Calculations on SnAu$_{2}$MgS$_{4}$ (I$\bar{4}$2m, No. 121) with r2SCAN+rVV10 yield a density of 5.96 g/cm³, an energy above competing phases of 189 meV/atom and a cohesive energy of 3.60 eV/atom.

With r2SCAN+rVV10 fit to orders, mean field, we obtain for MnSnO3(OH) (Cc) (transition: Néel) a mean-field Néel temperature by the fit to orders of 53 K.

With DFT-PBEsol, we obtain for RhLiRb$_{2}$Br$_{6}$ (Fm$\bar{3}$m, No. 225) a calculated least direct gap of 0.79 eV.

Calculations on c-BN ((111) biaxial strain, ε = -1%) with GW (G₀W₀@PBEsol) yield a calculated band gap of 6.05 eV. In the lab, unstrained BN (cubic, F-43m) shows a band gap of 6.4 eV.

Calculations on ordered Cd$_{0.5}$Zn$_{0.5}$Se (P$\bar{4}$m2, No. 115) (ε_[001] = -1%, uniaxial) with HSE06@PBE yield a calculated smallest direct gap of 1.749 eV. As measured, unstrained Cd0.5Zn0.5Se (alloy, F-43m) has a band gap of 2.1 eV (experimental value quoted from Adachi's 2009 compilation).

With r2SCAN+U, we obtain for WLi$_{4}$O$_{5}$ (P$\bar{1}$, No. 2) a density of 5.46 g/cm³ and an energy above competing phases of -48 meV/atom.

Calculations on ZnMgLi$_{2}$As$_{2}$ (I$\bar{4}$2d, No. 122) with DFT-HSE06 yield a calculated least direct gap of 1.77 eV.

Calculations on Na2BeGeO4 (I-4) with DFT-PBE yield a density of 3.43 g/cm³, an energy above competing phases of 13 meV/atom and a cohesive energy of 4.77 eV/atom.

Calculations on BiBaO$_{2}$F (P4/nmm, No. 129) with r2SCANh yield a calculated least direct gap of 2.50 eV, a density of 6.99 g/cm³ and an energy above competing phases of 120 meV/atom.

Calculations on MnCa$_{4}$O$_{5}$ (R$\bar{3}$m, No. 166) with DFT-r2SCAN yield a density of 3.74 g/cm³, an energy above competing phases of 24 meV/atom and a cohesive energy of 5.51 eV/atom.

With DFT-r2SCAN, we obtain for TaCo$_{2}$CsSe$_{6}$ (Cm, No. 8) (non-spin-polarized) a density of 5.39 g/cm³ and a cohesive energy of 4.06 eV/atom.

With DFT-r2SCAN, we obtain for VTiP (Pnma, No. 62) a density of 5.34 g/cm³, an energy above competing phases of -149 meV/atom, a cohesive energy of 5.43 eV/atom and a states at Fermi level of 0.43 per eV per atom.